Calculated properties

compound; space group; system; theory; remark; result; experimental value
Y4PdTe4; P-43m, No. 215; -; r2SCAN, for the best-conducting or the mean polarisation; above a zero of ε1 at 2.11 eV that is too damped to count; lowest plasmon energy ħω_p (highest-conductivity or averaged polarization) 15.72 eV; -
NaYPd2Sb2; P6_3/mmc, No. 194; -; DFT (PBEsol); -; enthalpy of formation -0.73 eV atom⁻¹; -
MoW3; Fm-3m; -; EAM (force field); -; ΔH_mix from the Im-3m end members Mo and W 9.308 meV per atom; -
C; Fd-3m; +0.8% uniaxial strain along [001]; DFT (PBEsol); -; "minimum optical phonon frequency ω_min at the Γ point (imaginary modes negative) 1295 cm⁻¹; orientation-averaged phonon thermal conductivity at room temperature 2283 W m-1 K-1; basal-plane (⊥ c) lattice thermal conductivity at room temperature 2286 W m-1 K-1; κph ∥ c at room temperature 2278 W m-1 K-1; lattice thermal conductivity (κxx + κyy + κzz)/3 at room temperature with one isotope per element 3160 W m-1 K-1"; "unstrained C (Fd-3m): thermal conductivity 2200 W/(m K) (300 K); unstrained C (diamond, Fd-3m): thermal conductivity 2000 W/(m K) (293 K)"
Zr2HIBr5; Pm; -; optB86b-vdW; -; "ρ 4.45 g/cm3; decomposition energy ΔEd (compound minus competing phases) 57 meV per atom; density of states at the Fermi energy 0.14 per eV per atom"; -
K3Fe5O10; Cm, No. 8; -; r2SCAN+U; the magnetic order is undecided; "largest site-resolved magnetic moment 3.94 μ_B; magnetization 0.14 T; lowest energy among non-FM spin configurations, referenced to FM -13 meV per magnetic atom"; -
B2 AuZn; Pm-3m, No. 221; -; r2SCAN meta-GGA; -; "ρ 13.93 g/cm3; decomposition energy ΔEd (compound minus competing phases) 14 meV per atom; cohesion energy 2.64 eV atom⁻¹; density of states at the Fermi energy 0.23 per eV per atom"; -
Ca2Si2I; R-3m, No. 166; -; r2SCAN+rVV10; -; calculated energy band gap 0.00 eV; -
NbSiS2Br6; P-1; -; r2SCAN+D4; -; "ρ 3.52 g/cm3; decomposition energy ΔEd (compound minus competing phases) 9 meV per atom"; -
Tb3TlC; Pm-3m; (100) surface; RPBE; -; "energy of hydrogen adsorption with the revised Perdew–Burke–Ernzerhof (RPBE) functional -0.76 eV; energy of nitrogen adsorption with the revised Perdew–Burke–Ernzerhof (RPBE) functional -1.49 eV; RPBE adsorption energy difference E_ads(H) − E_ads(N) 0.73 eV"; -
Co3InN; Pm-3m, No. 221; -; DFT (PBE); -; "ρ 8.90 g/cm3; decomposition energy ΔEd (compound minus competing phases) -18 meV per atom; cohesion energy 4.55 eV atom⁻¹; density of states at the Fermi energy 0.51 per eV per atom"; -
Zr3AlC2 MAX phase; -; -; r2SCAN meta-GGA; -; calculated energy band gap 0.00 eV; -
WTeO5; P2/c, No. 13; -; r2SCAN+rVV10; -; "ρ 6.52 g/cm3; decomposition energy ΔEd (compound minus competing phases) 59 meV per atom; cohesion energy 5.35 eV atom⁻¹"; -
cancrinite-type AlPO4 at 3.6 bar and 352 K; -; CF4/N2 mixture with 10% CF4, desorption pressure 0.02 bar; PBE-D4; -; delta loading 0.549 mmol/g; -
Fe2Ge; Pbcm, No. 57; -; r2SCAN meta-GGA; -; magnetization M 1.27 Bohr magnetons per atom; -
Sc2TaCu2P4; P-3m1, No. 164; -; r2SCAN meta-GGA; -; bulk modulus 128 GPa; -
Ba2BiTaO6; C2/m, No. 12; -; r2SCAN meta-GGA; -; "ρ 8.01 g/cm3; decomposition energy ΔEd (compound minus competing phases) 10 meV per atom; cohesion energy 5.91 eV atom⁻¹"; -
TiPt2Al; P4mm; -; DFT (PBEsol); -; minimum optical phonon frequency ω_min at the Γ point (imaginary modes negative) 85.40 cm⁻¹; -
CaSrHg2; Fm-3m; -; DFT (PBEsol); -; calculated energy band gap 0.00 eV; -
SrLaCdH; P4/nmm, No. 129; -; rev-vdW-DF2; -; V/N 27.5 Å^3/atom; -
LiF; Fm-3m; +1% uniaxial strain along [001]; HSE06@PBE; -; calculated Eg (direct) 11.35 eV; unstrained LiF (Fm-3m): band gap 13.7 eV (single crystal, optical absorption)
CsTl3(CO3)Cl2; Pm; -; r2SCAN+rVV10; -; calculated energy band gap 3.13 eV; -
TlGa(SO4)2; P-3; -; r2SCAN meta-GGA; -; "ion-clamped dielectric constant 2.84; lowest zone-centre optical mode frequency 42 cm⁻¹; max. Gamma-point phonon frequency (incl. LO/TO splitting) 1263 cm⁻¹"; -
KF; Fm-3m; -1.5% biaxial strain in the (001) plane; DFT (PBEsol); -; calculated Eg (direct) 6.234 eV; unstrained KF (NaCl structure, Fm-3m): band gap 11.0 eV (approximate value)